SbSI (Pnma, Z = 4, diffraction) | measured | volume of the unit cell 356.7 Å³, or 29.73 Å³ per atom
MoB (tetragonal, I41/amd, Z = 8) | measured | volume of the unit cell 163.1 Å³, or 10.19 Å³ per atom
MoC (γ, WC type, P-6m2, Z = 1, phase in sintered diamond-Mo composite, X-ray diffraction) | measured | volume of the unit cell 20.54 Å³, or 10.27 Å³ per atom
C5H8O3NCl (P212121, Z = 4, 173 K, diffraction) | measured | volume of the unit cell 762.3 Å³, or 10.59 Å³ per atom
Sn (β, I41/amd, 4 atoms per cell) | measured | volume of the unit cell 108.2 Å³, or 27.05 Å³ per atom
TiO2 (anatase, I41/amd, 12 atoms per cell, powder XRD) | measured | volume of the unit cell 135.7 Å³, or 11.31 Å³ per atom
BaMn3P4O14 (P21/c, Z = 2, 293 K, diffraction) | measured | volume of the unit cell 556.9 Å³, or 12.66 Å³ per atom
SnH6CI3N3 (P63/m, 84 atoms per cell, 293 K, diffraction) | measured | volume of the unit cell 1625 Å³, or 19.34 Å³ per atom
HgTe (F-43m, 8 atoms per cell, diffraction) | measured | volume of the unit cell 272.1 Å³, or 34.01 Å³ per atom
Mn2SiS4 (olivine, orthorhombic, Pnma, Z = 4, 300 K, powder XRD) | measured | volume of the unit cell 560.6 Å³, or 20.02 Å³ per atom
NaMgF3 (Pnma, 20 atoms per cell, diffraction) | measured | volume of the unit cell 226.1 Å³, or 11.31 Å³ per atom
ZrV2 (C15, Fd-3m, 24 atoms per cell) | measured | volume of the unit cell 413.5 Å³, or 17.23 Å³ per atom
N2H8PO3F (Pna21, Z = 4, 280 K, diffraction) | measured | volume of the unit cell 542.3 Å³, or 9.04 Å³ per atom
Rb2NbCl6 (Fm-3m, 36 atoms per cell, 300 K, powder X-ray diffraction) | measured | volume of the unit cell 1022 Å³, or 28.40 Å³ per atom
MgSiO3 (tetragonal garnet, I41/a, Z = 32, powder X-ray diffraction) | measured | volume of the unit cell 1500 Å³, or 9.37 Å³ per atom
K2H2C3O5 (P21/c, Z = 4, 295 K, diffraction) | measured | volume of the unit cell 630 Å³, or 13.12 Å³ per atom
NaF (fcc, Fm-3m, 8 atoms per cell, 299 K) | measured | volume of the unit cell 99.54 Å³, or 12.44 Å³ per atom
Bi2Te3 (Sb2Te3 type, R-3m, hexagonal axes, 15 atoms per cell) | measured | volume of the unit cell 496.5 Å³, or 33.10 Å³ per atom
Ti4AlN3 (hexagonal, P63/mmc, 16 atoms per cell, 633 K) | measured | volume of the unit cell 182.7 Å³, or 11.42 Å³ per atom
CsIO3 (Pm-3m, Z = 1, diffraction) | measured | volume of the unit cell 101.3 Å³, or 20.27 Å³ per atom
V3B2 (P4/mbm, 10 atoms per cell) | measured | volume of the unit cell 100.1 Å³, or 10.01 Å³ per atom
Cu2CdGeSe4 (tetragonal stannite, I-42m, Z = 2, diffraction) | measured | volume of the unit cell 365.2 Å³, or 22.83 Å³ per atom